1. paramontroseite VO2 (Pnma): PBEsol atomic volume 10.4 A^3/atom [experiment: volume 11.21 Å³/atom (diffraction)]
2. amorphous SiO2/largely crystalline HfO2 stack with an Pr–Ti oxide layer (50% Pr, 50% Ti) at a total cation areal density of 3.6×10¹⁴ cm⁻²: r²SCAN with HSE06's opening (remark: a learned potential made the glass; this method failed its lab check; 4f levels left out) computed band gap of the slab 4.618 eV
3. Ca2TeBr2 (No. 164): r²SCAN+rVV10 energy separation between the two highest valence bands 0.00 eV
4. MnSbO4 (Cmmm), at 600 K: r²SCAN+U κ_lat 16 W/mK, κ_lat without phonon-isotope scattering 17 W/mK, lattice thermal conductivity of a polycrystal with 100 nm grains 12 W/mK, thermal diffusivity due to phonons 5.0 mm²/s, volumetric heat capacity at constant volume 3.32 MJ/(m³ K), anharmonic linewidth/frequency (heat-capacity-weighted, %) 1.9
5. Sr2CaTi3O9 (No. 123): r²SCAN with spin–orbit coupling spin-splitting energy ΔE (VB) 0.00 meV, k-linear spin-splitting coefficient of the valence band 0.00 eV Å, conduction band spin-splitting energy 0.00 meV, spin-splitting strength α in the conduction band 0.00 eV Å
6. SrLaMgTaO6 (No. 7), O vacancy defect, 2a site (0.0, 0.48, 0.79), most favorable growth conditions for the defect: r²SCAN with HSE06 band edges defect formation energy with EF halfway between the VBM and CBM -0.43 eV
7. Zr4CoGe (P4/mcc): r2SCAN Zr-site Vzz 6.34 ×10²¹ V/m², EFG asymmetry parameter η at the Zr site 0.39, absolute value of eQV_zz/h at the zirconium nucleus 27.0 MHz, highest NQR transition frequency for Zr 7.86 MHz, Co-site Vzz -2.43 ×10²¹ V/m², EFG asymmetry parameter η at the Co site 0.00
8. SrCa (No. 51): r2SCAN optical absorption per unit volume of a small spherical particle in water between 400 and 700 nm 59 μm²/μm³, optical absorption per unit volume of a small spherical particle in water between 700 and 1350 nm 8.3 μm²/μm³
9. TaRh2Ir8 (No. 12): r2SCAN L* 88, a* value 1, CIELAB yellow-blue coordinate b* 2, C* value in CIELAB color space 2
10. Na2SiTeO6 (No. 146): SevenNet-0 (machine-learned potential) lowest zone-centre optic mode frequency (negative when imaginary) 170.8 cm⁻¹
11. Dy2ZrS5 (No. 62): r2SCAN Pugh's ratio B/G 1.87, longitudinal wave speed cL 5.17 km/s, speed of sound (transverse waves) 2.89 km/s, mean sound velocity vm 3.21 km/s, Debye temperature 351 K, minimum lattice thermal conductivity 0.82 W/mK
12. glassy Si0.58Al0.42O0.733N0.704: r²SCAN+rVV10 (remark: a learned potential made the glass) mass density (ρ) 2.928 g cm⁻³, Young's modulus (Y) 169.900 GPa, average cation CN 4.098, bond length averaged over all bonds 1.759 Å, energy of formation -2.044 eV atom⁻¹
13. C6H9BrN4O (No. 2): r²SCAN+rVV10 O-site Vzz -13.7 ×10²¹ V/m², EFG asymmetry parameter η at the O site 0.79, absolute value of eQV_zz/h at the oxygen nucleus 8.45 MHz, highest NQR transition frequency for O 2.31 MHz, Br-site Vzz -6.51 ×10²¹ V/m², EFG asymmetry parameter η at the Br site 0.77
14. Mn2(SO4)3 (No. 148): r²SCAN+U maximum sphere-projected spin moment 4.24 μ_B
15. Pb2TiO(SeO3)2ClF (No. 4): r²SCAN with spin–orbit coupling band gap Eg including spin-orbit coupling (r2SCAN) 2.78 eV [experiment: band gap 3.34 eV (monoclinic)]
16. CuInSiS4 (No. 82), P atom occupying a Si lattice site, growth conditions most conducive to defect formation: r²SCAN with HSE06 band edges (remark: further charges may be stable) energy of formation for net charge +1 with the electron chemical potential at the VBM -0.69 eV, energy of formation for net charge 0 with the electron chemical potential at the VBM 1.55 eV, energy of formation for net charge -1 with the electron chemical potential at the VBM 3.60 eV